| Compound | Space group | Case | Functional | Static dielectric constant ε_0 | measured |
|---|---|---|---|---|---|
| BiS2 | #12 | - | r²SCAN and r²SCAN+rVV10 | 39.3 | - |
| O3SnZr | #148 | - | r²SCAN and r²SCAN+rVV10 | 15.7 | - |
| HgAu2F8 | P4/mcc | - | DFT (r2SCAN) | 5.3 | - |
| langasite-type Ca3Ga3NbO14Si2 | - | - | DFT (r2SCAN) | 25.0 | static permittivity = 17.5 (langasite type, single crystal, along a, 298 K) |
| ordered Na0.5Li0.5BNH5 | #2 | - | DFT (r2SCAN) | 4.6 | - |
| O6SbScTi | #163 | - | DFT (r2SCAN) | 27.6 | - |
| Ge2VO6 | C2/c | - | r²SCAN+U and HSE06 | 14.9 | - |
| AsBiCaO6 | #149 | +0.5% biaxial strain parallel to (11-20) | DFT (PBEsol) | 12.4 | - |
| O3Pb2 | #63 | - | r²SCAN and r²SCAN+rVV10 | 31.0 | O3Pb2 (P21/c): static permittivity = 15 (powder, 300 K, dielectric measurement) |
| CsHNaP | #156 | pressure: 3 GPa | DFT (PBEsol) | 9.3 | - |
| Ba3In2O5F2 | I4/mmm | - | DFT (r2SCAN) | 22.5 | - |
| MnAlCrO4 | Imma | - | r²SCAN+U and HSE06 | 9.2 | - |
| anti-CdCl2-type Cs2O | - | - | r²SCAN and r²SCAN+rVV10 | 10.8 | - |
| Na2SnBr4 | Cmmm | - | DFT (PBEsol) | 14.0 | - |
| pseudobrookite Fe2O5Ti | - | - | r²SCAN+U, with HSE06's ε∞ | 22.4 | - |
| Al4As5Sc | #82 | fixed GaAl4As5 cell | DFT (r2SCAN) | 10.6 | - |